Calculated properties

Zn5Te4Se [P3m1, #156] / r2SCAN+rVV10 / volume 27.0 Å³ per atom
MgBiYSiO6 [Pc, #7] / DFT-r2SCAN / volume 10.7 Å³ per atom
NiAgP [P4/nmm, #129] / DFT-HSE06 / volume 14.3 Å³ per atom
Ag2PdLiZr8 [I4/mmm, #139] / DFT-r2SCAN / volume 20.8 Å³ per atom
BiHgNa3 [P21/m, #11] / r2SCAN+rVV10 / volume 26.9 Å³ per atom
V2La2C3 [C2/m, #12] / SevenNet-l3i5 (machine-learned potential) / volume 16.2 Å³ per atom
AuRbS2O8 [P-1, #2] / mBEEF / volume 15.2 Å³ per atom [experiment: volume 14.54 Å³/atom (diffraction)]
GaIn4P4As [I-4m2, #119], under an applied pressure of 2 GPa / GFN1-xTB (tight binding) / volume 25.1 Å³ per atom
Li4Sr2PbGe [Pmm2] / DFT-r2SCAN / volume 25.0 Å³ per atom
Cu3AsS4 [P-43m], +1% biaxial strain in the (111) plane / r2SCAN+SOC / volume 18.4 Å³ per atom [experiment: unstrained Cu3AsS4 (Pmn21): volume 18.46 Å³/atom (diffraction)]
Ca2Ti3O8 [C2/m] / DFT-HSE06 / volume 12.3 Å³ per atom
body-centered cubic argon / HSE06+D3 (remark: doubtful: two programs disagree under rVV10) / volume 42.8 Å³ per atom
CuAgC4N6 [Amm2], 2 + 2 superlattice / r2SCAN+D3(BJ) (remark: doubtful: two programs disagree under rev-vdW-DF2) / volume 13.1 Å³ per atom
RhSr2O3 [Immm, #71] / DFT-r2SCAN / volume 15.0 Å³ per atom
Mg6YLa5 [Cmmm, #65] / DFT-r2SCAN / volume 30.9 Å³ per atom
In5Y4Sr [P4/mmm, #123] / DFT-r2SCAN / volume 27.8 Å³ per atom
NiUP2 [I4/mmm, #139] / DFT-r2SCAN / volume 16.2 Å³ per atom
InB4P2As3 [Imm2, #44] / PET-MAD-S 1.6 (machine-learned potential) / volume 14.9 Å³ per atom
Ni2CsB2 [P21/c, #14] / DFT-r2SCAN / volume 18.4 Å³ per atom
caesium hexafluorozirconate (Cs2ZrF6) [P-3m1, #164] / DFT-HSE06 / volume 20.5 Å³ per atom [experiment: volume 19.81 Å³/atom (diffraction)]
anti-CdI2-type Ti2O [P-3m1], -1% uniaxial strain along [1-100] / OFR2 / volume 11.9 Å³ per atom
NpPb2KBr8 [P2/m, #10] / r2SCAN+rVV10 / volume 36.7 Å³ per atom
Mn2AsTe [I-42d, #122] / DFT-r2SCAN / volume 27.5 Å³ per atom
lead thiosilicate (Pb2SiS4) [Ama2, #40] / DFT-r2SCAN / volume 25.0 Å³ per atom [experiment: Pb2SiS4 (P21/c): volume 24.43 Å³/atom (diffraction)]